{"formula": "GeMg3O8Sn4", "sg": "Pm, no. 6", "case": "pressurized to 3 GPa", "xc": "HSE06", "calculated smallest direct gap [eV]": 1.206}
{"formula": "HfNW2", "sg": "P4/nmm, no. 129", "xc": "HSE12s+SOC", "calculated band gap [eV]": 0.00}
{"formula": "BiN2U2", "sg": "I4/mmm, no. 139", "xc": "r2SCAN", "states at Fermi level with spin-orbit coupling [per eV per atom]": 0.60}
{"formula": "Ga4LaRh", "sg": "Cmcm, no. 63", "xc": "r2SCAN", "formation energy [eV/atom]": -0.69}
{"formula": "H8KN3", "sg": "C222_1, no. 20", "xc": "HSE06", "electronic permittivity": 2.41, "refractive index": 1.55, "birefringence": 0.107, "reflectance below the gap": 0.047, "electronic polarisability [Å³ per formula unit]": 8.14}
{"formula": "Gd2MnCo2", "sg": "Immm", "xc": "MACE-MPA-0 (machine-learned potential)", "remark": "not the ground state", "formation energy [eV/atom]": -0.14}
{"formula": "AcNaS2 (0001)", "sg": "R-3m, no. 166", "xc": "r²SCAN+rVV10", "surface ionization energy [eV]": 4.32}
{"formula": "AlGeTa", "sg": "C2/c, no. 15", "xc": "r2SCAN", "formation energy [eV/atom]": -0.21}
{"formula": "monoclinic Ni3Ta", "xc": "r2SCAN", "colour CIELAB (L*)": 80, "colour CIELAB (a*)": 0.00, "colour CIELAB (b*)": -2, "colour CIELAB (C*)": 2}
{"formula": "rock-salt ScSb", "sg": "Fm-3m", "case": "holes", "xc": "HSE06 with spin–orbit coupling", "Seebeck coefficient at 600 K (doping 1e+18 per cm³) [μV/K]": -11, "Seebeck coefficient at 600 K (doping 1e+19 per cm³) [μV/K]": -11, "Seebeck coefficient at 600 K (doping 1e+20 per cm³) [μV/K]": -10, "Seebeck coefficient at 600 K (doping 1e+21 per cm³) [μV/K]": -2}
{"formula": "AuCs2I4", "sg": "P4/mmm, no. 123", "xc": "r²SCAN+rVV10", "net magnetic moment [μB/atom]": 0.00}
{"formula": "tetragonal SmSF (001) deposited on cubic silicon (100)", "xc": "r²SCAN+rVV10", "work of separation [J/m²]": 1.13, "shortest distance across [Å]": 2.34, "interface dipole [eV]": -0.385}
{"formula": "Sc3MgN", "sg": "Cm", "xc": "r2SCAN", "resistivity times mean free path along worst axis [×10⁻¹⁶ Ω m²]": 119, "spin polarisation of current [%]": -19}
{"formula": "Mg4Se5Zn", "sg": "R3m, no. 160", "case": "Pr at the Zn position", "xc": "HSE06", "remark": "further charges may be stable; 4f levels left out", "transition level above valence band (+1/0) [eV]": 2.99, "transition level below conduction band (+1/0) [eV]": 0.05}
{"formula": "yttrium hexaboride", "sg": "Pm-3m, no. 221", "xc": "r2SCAN", "density [g/cm³]": 3.73, "energy above competing phases [meV/atom]": 13, "cohesive energy [eV/atom]": 6.36, "states at Fermi level [per eV per atom]": 0.11, "lab value": "density = 3.72 g/cm³ (288 K)"}
{"formula": "Tl3Y3HfS8", "sg": "R-3m", "xc": "r²SCAN+rVV10", "nearest neighbours (Hf–S) [Å]": 2.58, "nearest neighbours (Y–S) [Å]": 2.71, "nearest neighbours (Tl–S) [Å]": 3.19}
{"formula": "LaOI on Sb2Te3", "xc": "r²SCAN+rVV10", "binding energy [meV/Å²]": 11.5, "spacing [Å]": 3.77, "interface dipole [eV]": -0.0720}
{"formula": "AgCuGe2Li4 (110)", "sg": "I-42d, no. 122", "xc": "r²SCAN+rVV10", "surface energy [J/m2]": 1.07}
{"formula": "Al2BaZn9", "sg": "I4_1/amd, no. 141", "xc": "r2SCAN", "mean Bader basin volume (Ba) [Å³]": 24.4, "mean Bader basin volume (Zn) [Å³]": 17.1, "mean Bader basin volume (Al) [Å³]": 12.9}
{"formula": "BaGaZn", "sg": "Cmce, no. 64", "xc": "r2SCAN", "volume [Å³/atom]": 28.7}
{"formula": "C2CrNb4S4", "sg": "P2/m, no. 10", "xc": "r2SCAN", "states at the Fermi level [per eV per atom]": 0.37}
{"formula": "Al3Nb12V", "sg": "Pmmm, no. 47", "xc": "r²SCAN with spin–orbit coupling", "orbital moments (spins along a, V) [μB]": -0.030, "orbital moments (spins along c, V) [μB]": -0.032}
{"formula": "MoO6Sr3", "sg": "P1, no. 1", "xc": "r²SCAN shifted to the HSE06 gap", "onset of direct absorption at 1 per μm [eV]": 3.91, "calculated onset above band gap [eV]": 0.25, "onset of direct absorption at 10 per μm [eV]": 4.26, "direct absorption at 589 nm [per μm]": 0.00, "efficiency of an ideal solar cell 0.5 μm thick by direct absorption [%]": 0.2}
{"formula": "Si0.472N0.528:H glass (6.2 at.% H, density 2.8 g/cm³)", "xc": "r²SCAN+rVV10", "remark": "a learned potential made the glass", "Cahill-Pohl minimum thermal conductivity at 300 K [W/(m K)]": 1.5, "Cahill-Pohl minimum thermal conductivity at high temperature [W/(m K)]": 2.3, "longitudinal speed of sound [km/s]": 9.56, "transverse speed of sound [km/s]": 5.66}
{"formula": "GaInN2", "sg": "Pmc2_1, no. 26", "case": "positive charge carriers (holes)", "xc": "r²SCAN with spin–orbit coupling", "remark": "The undoped crystal's own electrons and holes change the coefficient by 10 μV/K or more up to 10¹⁸ per cm³ at 900 K, and the second set's often at heavier doping and lower temperature too. Those values hang on the gap, and on giving electrons and holes the same relaxation time. r2SCAN usually makes a gap too narrow. HSE06 gives these bands a gap of 1.60 eV", "Seebeck coefficient at 600 K (doping 1e+18 per cm³) [μV/K]": 641, "Seebeck coefficient at 600 K (doping 1e+19 per cm³) [μV/K]": 445, "Seebeck coefficient at 600 K (doping 1e+20 per cm³) [μV/K]": 261, "Seebeck coefficient at 600 K (doping 1e+21 per cm³) [μV/K]": 132}
{"formula": "Bi4Ge0.7Sn0.3Te7", "sg": "P-3m1, no. 164", "case": "substitutionally disordered alloy", "xc": "r²SCAN+rVV10", "volume [Å³/atom]": 33.8}
{"formula": "dimolybdenum carbide", "sg": "P-31m, no. 162", "case": "Au at the Mo position, 1/18 substitution", "xc": "PBEsol", "remark": "doubtful", "substitution energy [eV]": 2.57}
{"formula": "InTi2V2", "sg": "I4/mmm, no. 139", "xc": "r²SCAN with spin–orbit coupling", "orbital moments (spins along c, Ti) [μB]": 0.000, "orbital moments (spins along c, V) [μB]": -0.019, "orbital moments (spins along a, Ti) [μB]": -0.003, "orbital moments (spins along a, V) [μB]": -0.018}
{"formula": "Co6NiPd", "sg": "C2/m, no. 12", "xc": "r2SCAN", "nearest neighbours (Co–Co) [Å]": 2.43, "nearest neighbours (Co–Ni) [Å]": 2.44, "nearest neighbours (Co–Pd) [Å]": 2.54}
{"formula": "AgGa2Pt2", "sg": "P-3m1, no. 164", "xc": "AM05", "lowest optical phonon at the zone centre (negative if imaginary) [cm⁻¹]": 68.40}
{"formula": "Sr2CuGe2", "sg": "C2/m", "xc": "r2SCAN", "absorption of a small sphere in water (400 to 700 nm) [μm²/μm³]": 17, "absorption of a small sphere in water (700 to 1350 nm) [μm²/μm³]": 6.7}
{"formula": "CaMnSi2O6", "sg": "C2/c", "xc": "HSE06", "volume [Å³/atom]": 11.7, "lab value": "volume = 11.48 Å³/atom (diffraction)"}